DFT results

YNiIrSi₂ in I-4m2, #119 by HSE -> magnitude of the largest Ni magnetic moment within atomic spheres 0.64 μ_B, magnitude of the largest Ir magnetic moment within atomic spheres 0.14 μ_B
VRh₂Ir₈ in C2/m, #12 by r²SCAN -> bare intraband plasma frequency ħω_p 5.28 eV, lowest principal unscreened plasma frequency 5.10 eV, negative of the ratio of the real to the imaginary part of the permittivity at 633 nm 0.59, absorptance averaged over the solar spectrum in the opaque limit 22 %, luminous transmittance T_lum for a 10 nm thin film 9 %, width of the hyperbolic frequency range 0.00 eV
ordered Mg₀.₂₅Cd₀.₂₅Hg₀.₅Se in I-42m, #121 by HSE -> calculated band gap 1.09 eV
Hf2GeN in P63/mmc by r²SCAN -> L* value 78, color coordinate a* 1, b* coordinate in CIELAB colour space 0.00, chroma C* 1
ordered Mg₀.₅Cd₀.₅S (001) surface in P-4m2, #115 by r²SCAN -> surface energy 0.69 J/m²
Ti₃Mo₃Al₂ in Pmm2, #25 by GGA-PBEsol -> atomic volume 15.3 Å³ per atom
Cs₂UOI₅ in I4mm, #107 by r2SCAN+U -> occupation n_2p per O atom 4.3, O 2p-band center vs. VBM (occupied states) -3.16 eV, occupation n_5p per I atom 5.4, I 5p-band center vs. VBM (occupied states) -1.13 eV
BiAsO4 in Cmcm by r²SCAN -> atomic volume 14.7 Å³ per atom; vs experimental value: BiAsO4 (P21/c): volume 13.35 Å³/atom (diffraction)
CsAlSe2 in C2/c by SOGGA (remark: doubtful: it includes the strain energy of another functional's geometry) -> E_form -1.10 eV atom⁻¹
Ba₃LaS₄ in P2/c, #13, calculated at 300 K by r2SCAN+rVV10 (remark: metallic, and in good metals electrons carry most of the heat; the lattice part leaves out scattering by electrons, so may be too high) -> phononic part of the thermal conductivity for heat flow along the crystallographic a axis 8.0 W/(m K), b-axis lattice thermal conductivity 7.8 W/(m K), κ_ph ∥ c 8.1 W/(m K)
antiperovskite Sr3SnO in Pm-3m, +2.4% biaxial strain in the (001) plane by MACE-MPA-0 (machine-learned potential) -> wavenumber of the lowest-lying optical phonon at the Brillouin zone centre (negative if imaginary) 64.99 cm⁻¹
Ba6SbO4(AsO4)3 in R3m by r²SCAN -> calculated band gap 4.28 eV
Ba₅As₂O₂ in Ima2, #46 by r2SCAN+rVV10 -> mean Ba Bader volume 29.5 Å3, mean As Bader volume 49.9 Å3, mean O Bader volume 19.0 Å3
YRhCoP₂ in I-4m2, #119 by HSE (remark: not the ground state) -> wavenumber of the lowest-lying optical phonon at the Brillouin zone centre (negative if imaginary) 120.4 cm⁻¹
ordered Ba₀.₅Sr₀.₅PtPb₃ in Amm2, #38 by r²SCAN -> E_form -0.53 eV atom⁻¹
K2Au2SnS4 in P-1 by HSE06+D3 -> atomic volume 25.5 Å³ per atom; vs experimental value: volume 26.85 Å³/atom (diffraction)
V₄Ir₂CN in P-3m1, #164 by r²SCAN -> EFG V_zz (C) 0.05 ×10²¹ V/m², carbon electric field gradient (EFG) asymmetry parameter 0.00, EFG V_zz (N) 0.14 ×10²¹ V/m², nitrogen electric field gradient (EFG) asymmetry parameter 0.00, magnitude of the N quadrupole coupling constant 0.070 MHz, highest-frequency N NQR line 0.052 MHz
LiLaSb₂ in P4/nmm, #129 by r2SCAN+rVV10 -> imaginary dielectric function ε_2 (interband only) at 0.5 eV 15, imaginary dielectric function ε_2 (interband only) at 0.75 eV 14, imaginary dielectric function ε_2 (interband only) at 1 eV 7.4, imaginary dielectric function ε_2 (interband only) at 1.25 eV 6.7, imaginary dielectric function ε_2 (interband only) at 1.5 eV 6.4, imaginary dielectric function ε_2 (interband only) at 2 eV 9.5
corundum Al₂O₃, oxygen vacancy diffusion, q=+2 by RPA+ on r2SCAN's orbitals (remark: not checked against measurements) -> energy barrier of the second-shortest elementary jump (2.62 Å) 1.98 eV
GaTe in C2/m by r2SCAN+rVV10 -> energy cost of exfoliation per unit area (ΔE_exf) 12.6 meV Å⁻², exfoliation energy E_exf 66 meV per atom, monolayer ionization potential 5.19 eV
FeSi₄As₄ in P1, #1 by r²SCAN (remark: signs depend on the cell's orientation) -> d32 (SHG) -7.95 pm/V, d12 (SHG) 6.87 pm/V, d31 (SHG) -5.26 pm/V, d23 (SHG) -4.01 pm/V
CrOF in P21/c by r2SCAN+U -> distance to the convex hull 69 meV per atom, calculated density 4.63 g cm⁻³
MgZn2P2 in P-3m1, temperature: 300 by Boltzmann equation in r2SCAN -> κ_l,avg (300 K, phonon BTE, r2SCAN) 3.41 W/(m K), lattice thermal conductivity along the least conductive direction at 300 K (BTE, r2SCAN) 2.61 W/(m K), r2SCAN Boltzmann-transport lattice thermal conductivity anisotropy (highest/lowest direction) at 300 K 1.46, r2SCAN BTE mode-averaged phonon linewidth normalized by frequency at 300 K 4.59 %, fractional contribution of intermode tunnelling to κ_ph at T = 300 K from the phonon Boltzmann equation in r2SCAN 6.63 %
ordered In₀.₂₅Ga₀.₅Al₀.₂₅Sb in I-42m, #121 by GGA-PBEsol (remark: without LO-TO splitting) -> ω_max(Γ) 319 cm⁻¹
TiPdNiSn (110) surface in F-43m, #216, t_film = 4.4 Å by DFT-LDA -> electronic density of states near the Fermi level (within about 0.2 eV) 1.021 states/eV per atom
SrMgAu₂Zn in I-4m2, #119 by r²SCAN -> elastic tensor component C11 77.4 GPa, elastic tensor component C12 51.9 GPa, elastic tensor component C13 55.2 GPa, elastic tensor component C33 98.8 GPa, elastic tensor component C44 25.3 GPa, elastic tensor component C66 18.7 GPa
Rb2VIBr5 in Imm2 by r2SCAN+U+rVV10 shifted to the HSE06 gap -> index of refraction for a-polarized light (589 nm) 2.88, refractive index at 589 nm for light polarized along b 2.22, c-axis refractive index at 589 nm 2.35
Mg2In3VS8 in R-3m by r2SCAN + spin-orbit coupling -> orbital magnetic moment of vanadium with spins along [110] -0.035 μ_B
MoO₃ in Cmcm, #63, positive charge carriers (holes) by HSE06 + spin-orbit coupling -> highest power factor normalised by the relaxation time at 300 K 32 ×10¹⁰ W/(m K² s), highest power factor normalised by the relaxation time at 600 K 63 ×10¹⁰ W/(m K² s), highest power factor normalised by the relaxation time at 900 K 86 ×10¹⁰ W/(m K² s)
Cd2SeS in Pmc21 by HSE -> calculated smallest direct band-gap energy E_g,dir 1.80 eV, calculated band gap including spin-orbit coupling 1.73 eV
TiRu₂ in Fd-3m, #227, in the unit cell of TiCo₂ by GGA-PBEsol (remark: without LO-TO splitting) -> ω_max(Γ) 533 cm⁻¹
SrLa3Cu2O8 in Amm2 by r²SCAN -> DOS at the Fermi level 0.060 per eV per atom